{"compound": "NbZr4C2N3", "space_group": "No. 160", "method": "PET-OMAD-S (machine-learned potential)", "Hill-averaged shear modulus G_H [GPa]": 143.6, "Young's modulus E in the Hill approximation [GPa]": 359.1, "elastic stiffness constant C11 [GPa]": 421.6, "elastic stiffness constant C12 [GPa]": 131.9, "elastic stiffness constant C13 [GPa]": 166.4, "elastic stiffness constant C33 [GPa]": 384.7}
{"compound": "beta-hafnium metal", "expt.": "Hf (P63/mmc): shear modulus = 56 GPa (293 K), Young's modulus = 139 GPa (294 K), Poisson's ratio = 0.29 (298 K)", "method": "CHGNet 0.3.0 (machine-learned potential)", "remark": "doubtful: the cell is unstable against strain in DFT", "Hill-averaged shear modulus G_H [GPa]": 19.31, "Young's modulus E in the Hill approximation [GPa]": 54.73, "elastic stiffness constant C11 [GPa]": 121.6, "elastic stiffness constant C12 [GPa]": 103.5, "elastic stiffness constant C44 [GPa]": 31.87, "Poisson's ratio (Voigt–Reuss–Hill average)": 0.417}
{"compound": "SnCa6GeO2", "space_group": "No. 123", "system": "1 + 1 superlattice", "method": "PBEsol", "Hill-averaged shear modulus G_H [GPa]": 50.65, "Young's modulus E in the Hill approximation [GPa]": 119.2, "Poisson's ratio (Voigt–Reuss–Hill average)": 0.176, "longitudinal wave velocity of the polycrystalline aggregate [km s⁻¹]": 5.949, "polycrystalline transverse sound velocity [km s⁻¹]": 3.728, "Debye temperature from elastic constants [K]": 442.1}
{"compound": "TaNb3Mo4", "space_group": "Pmmm", "method": "PET-OMat-S (machine-learned potential)", "Hill-averaged shear modulus G_H [GPa]": 56.47, "Young's modulus E in the Hill approximation [GPa]": 155.7, "Poisson's ratio (Voigt–Reuss–Hill average)": 0.379, "longitudinal wave velocity of the polycrystalline aggregate [km s⁻¹]": 5.287, "polycrystalline transverse sound velocity [km s⁻¹]": 2.335, "Debye temperature from elastic constants [K]": 305.8}
{"compound": "Cs2TlGaCl6", "space_group": "P4/mmm", "method": "PET-OMAD-S (machine-learned potential)", "Hill-averaged shear modulus G_H [GPa]": 10.81, "Young's modulus E in the Hill approximation [GPa]": 28.51, "elastic stiffness constant C11 [GPa]": 47.43, "elastic stiffness constant C12 [GPa]": 15.25, "elastic stiffness constant C13 [GPa]": 15.62, "elastic stiffness constant C33 [GPa]": 48.84}
{"compound": "Al2MoTi3", "space_group": "No. 164", "method": "EAM (force field)", "Hill-averaged shear modulus G_H [GPa]": 30.71, "Young's modulus E in the Hill approximation [GPa]": 83.86, "elastic stiffness constant C11 [GPa]": 165.7, "elastic stiffness constant C12 [GPa]": 79.59, "elastic stiffness constant C13 [GPa]": 64.54, "elastic stiffness constant C33 [GPa]": 184.6}
{"compound": "AlCoSrO6", "space_group": "No. 163", "method": "PET-OMat-S (machine-learned potential)", "Hill-averaged shear modulus G_H [GPa]": 27.18, "Young's modulus E in the Hill approximation [GPa]": 74.10, "elastic stiffness constant C11 [GPa]": 140.1, "elastic stiffness constant C12 [GPa]": 98.81, "elastic stiffness constant C13 [GPa]": 62.10, "elastic stiffness constant C33 [GPa]": 108.3}
{"compound": "Fe4CoPd", "space_group": "No. 123", "method": "SevenNet-l3i5 (machine-learned potential)", "remark": "doubtful: it relaxed to a cell whose proportions differ from the given one's by over 8%", "Hill-averaged shear modulus G_H [GPa]": 87.81, "Young's modulus E in the Hill approximation [GPa]": 235.3, "Poisson's ratio (Voigt–Reuss–Hill average)": 0.340, "longitudinal wave velocity of the polycrystalline aggregate [km s⁻¹]": 6.397, "polycrystalline transverse sound velocity [km s⁻¹]": 3.150, "Debye temperature from elastic constants [K]": 457.9}
{"compound": "Ga2CS", "space_group": "I-42d", "system": "on the lattice of Al2CS", "method": "SevenNet-l3i5 (machine-learned potential)", "Hill-averaged shear modulus G_H [GPa]": 43.50, "Young's modulus E in the Hill approximation [GPa]": 115.5, "elastic stiffness constant C11 [GPa]": 148.9, "elastic stiffness constant C12 [GPa]": 100.1, "elastic stiffness constant C13 [GPa]": 93.74, "elastic stiffness constant C33 [GPa]": 132.9}
{"compound": "InAgAuCu", "space_group": "No. 25", "system": "1 + 1 superlattice", "method": "PET-OMAD-S (machine-learned potential)", "Hill-averaged shear modulus G_H [GPa]": 34.33, "Young's modulus E in the Hill approximation [GPa]": 93.35, "maximum zone-centre vibrational frequency of the computational cell [cm^-1]": 185.3, "Poisson's ratio (Voigt–Reuss–Hill average)": 0.359, "longitudinal wave velocity of the polycrystalline aggregate [km s⁻¹]": 3.593, "polycrystalline transverse sound velocity [km s⁻¹]": 1.683}
{"compound": "m-hafnium(IV) oxide", "system": "at 6 GPa", "expt.": "HfO2 (P21/c) at ambient pressure: shear modulus = 109.2 GPa (powder, sonic resonance at room temperature); HfO2 (monoclinic, P21/c) at ambient pressure: Young's modulus = 240 GPa (298 K); HfO2 (phase not stated) at ambient pressure: Poisson's ratio = 0.2", "method": "PBEsol", "Hill-averaged shear modulus G_H [GPa]": 109.7, "Young's modulus E in the Hill approximation [GPa]": 276.3, "Poisson's ratio (Voigt–Reuss–Hill average)": 0.260, "longitudinal wave velocity of the polycrystalline aggregate [km s⁻¹]": 5.622, "polycrystalline transverse sound velocity [km s⁻¹]": 3.204}
{"compound": "ordered Zr0.5Hf0.5N", "space_group": "No. 51", "method": "SevenNet-0 (machine-learned potential)", "Hill-averaged shear modulus G_H [GPa]": 107.0, "Young's modulus E in the Hill approximation [GPa]": 282.2, "Poisson's ratio (Voigt–Reuss–Hill average)": 0.319, "longitudinal wave velocity of the polycrystalline aggregate [km s⁻¹]": 6.245, "polycrystalline transverse sound velocity [km s⁻¹]": 3.221, "Debye temperature from elastic constants [K]": 469.2}
{"compound": "C15 ZrMo2", "space_group": "Fd-3m", "expt.": "shear modulus = 66.1 GPa (C15 Laves, polycrystal, sample with 5% Mo, corrected for porosity, ultrasonic pulse-echo)", "method": "EAM (force field)", "Hill-averaged shear modulus G_H [GPa]": 89.74, "Young's modulus E in the Hill approximation [GPa]": 237.9, "elastic stiffness constant C11 [GPa]": 347.6, "elastic stiffness constant C12 [GPa]": 167.3, "elastic stiffness constant C44 [GPa]": 89.48, "Poisson's ratio (Voigt–Reuss–Hill average)": 0.326}
{"compound": "CoSeCl", "space_group": "C2/m", "method": "rVV10", "remark": "doubtful: it relaxed to a cell whose proportions differ from the given one's by over 8%", "Hill-averaged shear modulus G_H [GPa]": 21.64, "Young's modulus E in the Hill approximation [GPa]": 55.34, "Poisson's ratio (Voigt–Reuss–Hill average)": 0.279}
{"compound": "OsLa5Se4", "space_group": "No. 87", "method": "PET-OMat-S (machine-learned potential)", "Hill-averaged shear modulus G_H [GPa]": 30.59, "Young's modulus E in the Hill approximation [GPa]": 78.32, "elastic stiffness constant C11 [GPa]": 122.2, "elastic stiffness constant C12 [GPa]": 39.25, "elastic stiffness constant C13 [GPa]": 24.84, "elastic stiffness constant C33 [GPa]": 113.7}
{"compound": "NiCo3Ta2Si6", "space_group": "No. 160", "method": "MACE-MPA-0 (machine-learned potential)", "Hill-averaged shear modulus G_H [GPa]": 59.85, "Young's modulus E in the Hill approximation [GPa]": 161.7, "elastic stiffness constant C11 [GPa]": 249.8, "elastic stiffness constant C12 [GPa]": 135.6, "elastic stiffness constant C13 [GPa]": 143.4, "elastic stiffness constant C33 [GPa]": 292.3}